Simulation summary

compound & symmetry & measured & method & remark & result \\
\hline
interface between Ta and Ge(110) & - & Ta on Ge: Schottky barrier for electrons = 0.552 eV (n-type, sputtered, no nitrogen) & r²SCAN with HSE06 band edges & this method failed a lab check: a barrier's change between two contacts on one III–V crystal; this method failed a lab check: a barrier's change between two nitrides or other such compounds on Si or Ge & Schottky barrier to the conduction band 0.69 eV; Schottky barrier to the valence band -0.04 eV \\
orthorhombic Mo$_{2}$N (dimolybdenum nitride) & Pmmn, no. 59 & Mo2N (I41/amd): volume = 11.76 Å³/atom (diffraction) & HSE06 & - & volume per atom 11.7 Å³/atom \\
Sr₂SmCu₂TaO₈ & P4/mmm & - & r²SCAN+U & - & enthalpy of formation -2.72 eV/atom \\
RbNa2Pu2O7 & Cmcm & - & r2SCAN & - & Pu–O nearest-neighbor distance 1.90 Å; Na–O nearest-neighbor distance 2.24 Å; Rb–O nearest-neighbor distance 3.05 Å \\